TiZr₃Mg (space group C2/m) was studied in r²SCAN, where its colour CIELAB (L*) equals 82, its colour CIELAB (a*) equals 0.00, its colour CIELAB (b*) equals 1 and its colour CIELAB (C*) equals 1.

When Mo3Zn2O8 (P63mc) is measured, a = 5.782, c = 9.934 Å (293 K, diffraction). Within PBEsol, Mo₃Zn₂O₈ (space group P6₃mc) (remark: doubtful: this method may have relaxed the cell to another structure than the given one) is found to have a lattice constant a of 5.736 Å and a lattice constant c of 10.41 Å.